Calculated properties

Task: estimate the DFT-r2SCAN result for tetragonal YAg₂Al₂ (space group I4/mmm, no. 139).
Answer: volume 20 Å³ per atom

Q: What does DFT-r2SCAN give for rhombohedral Ta₄Nb₃ (space group R3̄m, no. 166)?
A: The volume is 18 Å³ per atom.

Task: estimate the r²SCAN+rVV10 result for orthorhombic Cs₂Zn₃SnAs₄ (space group C222, no. 21).
Answer: volume 27 Å³ per atom

Q: What does DFT-HSE06 give for Li6ZnV3O3H6F23 (space group R3)?
A: The volume is 16 Å³ per atom.

Q: What does r²SCAN+rVV10 give for monoclinic Sr₂AgBr₅ (space group C2/c, no. 15)?
A: The volume is 29 Å³ per atom.

Q: What does SOGGA11 give for orthorhombic Mg₄Sc₄CoNi (space group Cmmm, no. 65)?
A: The volume is 22 Å³ per atom.

Task: estimate the optPBE-vdW result for Ge2Si3C7 (space group Amm2) (at 2 GPa).
Answer: volume 13 Å³ per atom

Task: estimate the DFT-r2SCAN result for MnFePtAl (space group F-43m).
Answer: volume 14 Å³ per atom

Task: estimate the DFT-r2SCAN result for orthorhombic CaPdAl₃ (space group Pnma, no. 62).
Answer: volume 19 Å³ per atom

Task: estimate the DFT-r2SCAN result for orthorhombic ordered Ca₄NSbTe₀.₅Se₀.₅ (space group Amm2, no. 38).
Answer: volume 25 Å³ per atom

Q: What does DFT-r2SCAN give for Cu2IBr (space group I-42d)?
A: The volume is 25 Å³ per atom.

Q: What does r²SCAN+D3(BJ) give for hexagonal W₂AlC (space group P6₃/mmc, no. 194)?
A: The volume is 13 Å³ per atom.

Q: What does r²SCAN+rVV10 give for monoclinic Cs₂HfI₄Br₂ (space group C2/m, no. 12)?
A: The volume is 40 Å³ per atom.

Q: What does DFT-r2SCAN give for Ti11MoRe2Os2B16 (space group Pmm2)?
A: The volume is 10 Å³ per atom.

Q: What does DFT-PBEsol give for hexagonal FeNiGe₂ (space group P6/mmm, no. 191) (2 + 2 superlattice)?
A: The volume is 14 Å³ per atom.

Task: estimate the DFT-r2SCAN result for tetragonal Tm₂PdPtSb₂ (space group P4̄m2, no. 115).
Answer: volume 23 Å³ per atom

Task: estimate the r²SCAN+rVV10 result for monoclinic KSrTaS₄ (space group P2₁/m, no. 11).
Answer: volume 28 Å³ per atom

Task: estimate the DFT-r2SCAN result for rhombohedral ordered Ba₁.₅Sr₀.₅YSbO₆ (space group R3, no. 146).
Answer: volume 15 Å³ per atom

Task: estimate the r²SCAN+rVV10 result for orthorhombic Hf₂ZrN (space group Cmmm, no. 65) (-1.2% uniaxial strain along [010]).
Answer: volume 17 Å³ per atom

Q: What does r²SCAN+U+rVV10 give for tetragonal Cs₂RbMn₂Br₇ (space group I4/mmm, no. 139)?
A: The volume is 34 Å³ per atom.

Task: estimate the DFT-r2SCAN result for orthorhombic TiSn₂ (space group Fddd, no. 70).
Answer: volume 21 Å³ per atom

Task: estimate the DFT-r2SCAN result for monoclinic TiNi₄Ga (space group C2/m, no. 12).
Answer: volume 12 Å³ per atom

Q: What does DFT-r2SCAN give for trigonal BeGa₂ThN₄ (space group P3₁21, no. 152)?
A: The volume is 12 Å³ per atom.

Task: estimate the DFT-HSE06 result for CuAu-ordered In₀.₅Al₀.₅As (space group P4̄m2, no. 115).
Answer: volume 25 Å³ per atom

Task: estimate the DFT-r2SCAN result for tetragonal FeAlGe (space group P4/nmm, no. 129).
Answer: volume 14 Å³ per atom

Q: What does DFT-r2SCAN give for Au4In2Sn (space group R-3m)?
A: The volume is 22 Å³ per atom.

Q: What does DFT-HSE06 give for orthorhombic PdAu₂Ga (space group Fmmm, no. 69)?
A: The volume is 16 Å³ per atom.

Task: estimate the r²SCAN+D3(BJ) result for Al5N4Sb (space group R3m).
Answer: volume 13 Å³ per atom

Q: What does DFT (LDA) give for trigonal Cu₂SnS₃ (space group P3̄m1, no. 164)?
A: The volume is 16 Å³ per atom.
As measured, Cu2SnS3 (Cc) has a volume of 20.06 Å³/atom (293 K, diffraction).

Q: What does DFT-r2SCAN give for triclinic Nd₇O₅(SeO₃)₄Cl₃ (space group P1̄, no. 2)?
A: The volume is 17 Å³ per atom.

Task: estimate the DFT (LDA) result for tetragonal NaLiS (space group P4/nmm, no. 129).
Answer: volume 17 Å³ per atom

Task: estimate the DFT-r2SCAN result for orthorhombic Y₃FeB₇ (space group Cmcm, no. 63).
Answer: volume 11 Å³ per atom
In the lab, it shows a volume of 11.59 Å³/atom (diffraction).